orthorhombic La2PuS5 (Pnma) was studied in DFT (r2SCAN), where its mean atomic volume equals 23 Å3/atom.
Within r²SCAN+rVV10, monoclinic SnSO4 (P2_1/m) is found to have a mean atomic volume of 15 Å3/atom. As measured, SnSO4 (Pnma) has a volume of 13.87 Å³/atom (diffraction).
orthorhombic Fe4Zn (Fmmm) was studied in DFT (r2SCAN), where its mean atomic volume equals 12 Å3/atom.
A random alloy of V1.5Ti0.5O3 (C2/c) was studied in r²SCAN+U, where its mean atomic volume equals 10 Å3/atom.
Within DFT (r2SCAN), TaNi2Cu (Pmmm) is found to have a mean atomic volume of 12 Å3/atom.
Ba2MgPd2Al (Ibam) was studied in r²SCAN+rVV10, where its mean atomic volume equals 28 Å3/atom.
Within PET-OMat-S (machine-learned potential), orthorhombic CoPd (Pmma) (external pressure of 20 GPa) is found to have a mean atomic volume of 12 Å3/atom.
trigonal AlB2P3 (P3m1) (external pressure of 8 GPa) was studied in hybrid DFT (HSE06), where its mean atomic volume equals 14 Å3/atom.